Computed values

Formula & Space group & System & Method & Remark & V/N [A^3/atom] & measured \\
\hline
trigonal BeCd$_{2}$Mg$_{3}$Se$_{6}$ & P3m1 & - & r²SCAN & - & 26 & - \\
trigonal Cs$_{2}$I$_{6}$LiNi & P$\bar{3}$m1 & - & r2SCAN+U+rVV10 & - & 37 & - \\
orthorhombic MoRu$_{4}$Ti$_{3}$ & Pmmm & - & r²SCAN & - & 14 & - \\
Zn$_{0.743}$Sn$_{0.257}$Se & F$\bar{4}$3m & random solid solution & r²SCAN & The cell didn't keep the structure that is given, since its atoms moved up to 1.4 Å from their sites and it was strained by 7%, so its values are those of a distorted form & 25 & - \\
triclinic CuO$_{6}$Tb$_{3}$ & P$\bar{1}$ & - & r2SCAN+U & - & 13 & - \\
orthorhombic Na$_{2}$NiSe$_{2}$ & Cmc2$_{1}$ & - & MACE-MPA-0 (machine-learned potential) & - & 22 & - \\
tetragonal CaCu$_{6}$Si$_{2}$ & P4/mmm & - & HSE & - & 14 & - \\
hexagonal Cl$_{6}$LaPu & P$\bar{6}$ & - & r2SCAN+rVV10 & - & 26 & - \\
hexagonal NSY$_{2}$ & P6$_{3}$/mmc & - & GGA-PBEsol & - & 17 & - \\
tetragonal SeZr$_{2}$ & P4/nmm & - & GGA-PBEsol & - & 21 & SeZr2 (Pnnm): volume 19.98 Å³/atom (diffraction) \\
Ho2Pd2Pb & P4/mbm & - & r²SCAN & - & 22 & volume 21.76 Å³/atom (diffraction) \\
monoclinic ordered Cd$_{0.25}$Zn$_{0.75}$S$_{0.25}$Se$_{0.75}$ & Cm & - & LDA & - & 23 & - \\
YTiInAl & P4mm & - & GGA-PBEsol & not the ground state & 21 & - \\
tetragonal ordered Rb$_{0.5}$Na$_{0.5}$MgBi & P4mm & - & r²SCAN & - & 34 & - \\
tetragonal GaScZr & I4mm & - & PET-OMat-S (machine-learned potential) & - & 21 & - \\
tetragonal B$_{2}$MgNb$_{2}$Ru$_{5}$ & P4/mbm & - & r²SCAN & - & 13 & - \\